Calculated properties

## ordered Sn0.6Si0.4 (I4_1/amd)
GFN1-xTB (tight binding) results
lowest zone-center optical phonon frequency (negative if imaginary): 19.18 cm^-1

## Li2CeAgBi2 (P-3m1)
r2SCAN meta-GGA results
cohesion energy: 3.09 eV/atom
ρ: 7.83 g/cm^3

## HgBeSi2N4 (I-4), (100) facet
r2SCAN meta-GGA results
VBM depth below vacuum: 5.48 eV

## KBaCuBr4 (P2_1/m)
r²SCAN+rVV10 results
ΔEf: -1.73 eV/atom

## Co2AlSi (Fm-3m), (100) surface, ending in half a plane of AlSi over 2 Co
r2SCAN meta-GGA results
E_vac − EF: 4.33 eV

## Zr2Zn2Ga (C2/m)
r2SCAN meta-GGA results
resistivity × MFP, worst axis: 32.6 ×10⁻¹⁶ Ω m²

## Bi4Ir2O11 (P-1)
r2SCAN meta-GGA results
average volume of bismuth atoms by Bader partitioning: 18.2 Å^3
average volume of iridium atoms by Bader partitioning: 11.9 Å^3
average volume of oxygen atoms by Bader partitioning: 12.7 Å^3

## CsOH·2H2O (Pca2_1), interstitial Li, optimal growth conditions for forming the defect
r²SCAN with HSE06 band edges results
remark: further charges may be stable
formation energy for EF in the middle of the band gap: 0.93 eV

## Hf6FeZn2 (P-62m)
r2SCAN meta-GGA results
ρ: 12.1 g/cm^3

## Ba6Ca6Mg(CO3)13 (R3)
an estimate of Ce³⁺'s light (PBEsol ΔSCF and a learned potential's force constants, scaled to measurement) results
estimated Ce³⁺ 5d→4f emission energy: 3.26 eV

## MnPt3 (P4/mmm)
r2SCAN meta-GGA results
atomic volume: 15.0 Å^3/atom
experiment: MnPt3 (Pm-3m): volume 14.80 Å³/atom (diffraction)

## orthorhombic SiS2
PBEsol+D3(BJ) results
remark: doubtful: it relaxed to a cell whose proportions differ from the given one's by over 8%
atomic volume: 22.0 Å^3/atom
experiment: volume 24.96 Å³/atom (diffraction)